First-principles data

Calculations on Hf2SnN MAX phase (space group No. 194) with GGA-PBE yield a volume of 17 Å³ per atom.

With GGA-PBE, we obtain for hexagonal NbWCo6 (space group No. 187) a volume of 12 Å³ per atom.

With r²SCAN, we obtain for orthorhombic Ir6Sn4GeB2 (space group No. 38) a volume of 16 Å³ per atom.

When unstrained SrS (Fm-3m) is measured, the volume is 27.14 Å³/atom (diffraction). With SevenNet-0 (machine-learned potential), we obtain for rock-salt strontium sulfide (space group No. 225) ((001) plane strained biaxially by +0.75%) a volume of 28 Å³ per atom.